Computed values

Compound; Symmetry; Case; Functional; Remark; Result; measured
monazite neodymium orthophosphate; -; -; r2SCAN; -; "C44 57.4 GPa; C55 52.5 GPa; C66 54.7 GPa; C15 -0.4 GPa; C25 -19.2 GPa; C35 -15.8 GPa"; -
amorphous Si₄₂.₈₆N₅₇.₁₄ (at.%); -; Se_{N} center; HSE06; "this method missed its lab check in oxides; a learned potential made the glass"; "site-to-site standard deviation of the vertical transition level (+2 → +1) relative to the valence band maximum 0.44 eV; site-to-site standard deviation of the vertical transition level (0 → +1) relative to the valence band maximum 0.79 eV; site-to-site standard deviation of the vertical transition level (0 → -1) relative to the valence band maximum 0.82 eV"; -
Ba₂ZnGe₂O₇; #113; excess electron self-trapped as a small polaron; r2SCAN; -; "trapping energy 0.11 eV; E_c − E_t 2.21 eV; lattice deformation energy 2.10 eV"; -
Ba₂Fe(BO₃)₂; #2; -; r2SCAN+U; -; enthalpy of formation -2.79 eV per atom; -
Cu2MgSn3S8; R-3m; -; r2SCAN; -; "S c-axis RMS displacement at 298 K 0.088 Å; r.m.s. amplitude of thermal vibration of S transverse to the c-axis at T = 298 K 0.085 Å"; -
Y2WO6; P212121; Y vacancy, site 4a at 0.02 0.1 0.47; r2SCAN with HSE06 band edges; -; "number of singly occupied orbitals in the -2 charge state 1; number of singly occupied orbitals in the -3 charge state 0.00"; -
Ca2Ag3AsO6; C2/m; -; r2SCAN; -; bulk modulus 106 GPa; -
Yb₇Au₃; #186; Ca_{Yb} center (site 1 of 3), 1 out of 28; r2SCAN; doubtful; DOS within ~0.4 eV of E_F 6.349 states/eV per atom; -
RhSi₃P₃; #4; -; r2SCAN; -; excess energy of the non-polar reference phase over the polar crystal 388 meV per atom; -
La8Si5Sb; I-4; -; r2SCAN; -; "unscreened Drude ħω_p 1.33 eV; smallest principal Drude plasma energy ħω_p 1.08 eV; lowest-energy plasmon 13.03 eV; solar absorptance of an opaque sample 53 %; daylight transmittance of a 10 nm film 31 %; hyperbolic bandwidth 0.00 eV"; -
ZrNbRuN₃; #182; -; MACE-MPA-0 (machine-learned potential); -; "elastic tensor component C44 83.21 GPa; Poisson's ratio from the Hill-averaged bulk and shear moduli 0.332; polycrystalline longitudinal sound velocity 7.240 km/s; S-wave velocity of the polycrystalline material 3.628 km/s; Debye characteristic temperature from elastic data 545.6 K"; -
LaAcCrN₄; #11; -; r2SCAN; -; "m_e* along b 1.1 mₑ; electron effective mass in a direction tilted 12 degrees from the c axis 1.5 mₑ; electron mass in a direction 12° away from the perpendicular to the b–c plane 4.1 mₑ"; -
CaAl₄O₇ (CA2); #15; T/K = 600; r2SCAN; -; "frequency ω at which the normalized cumulative κ_L reaches 50% 86 cm-1; frequency ω at which the normalized cumulative κ_L reaches 90% 438 cm-1"; -
Cs₂RhCl₄F₂; #12; -; r2SCAN+rVV10 shifted to the HSE06 gap; -; "long-wavelength refractive index 1.85; ε_inf 3.42; refractive index at a wavelength of 589 nm 1.76; Δn (long-wavelength limit) 0.148; birefringence at 589 nm 0.377; energy at which direct absorption first reaches 1 per micrometre 1.79 eV"; -
Lu2Ge2O7; P41212; -; r2SCAN; -; volume 12.6 Å3/atom; volume 12.43 Å³/atom (diffraction)
K2Mo3As4O20; C2/c; -; r2SCAN; -; volume 15.0 Å3/atom; volume 14.80 Å³/atom (293 K, diffraction)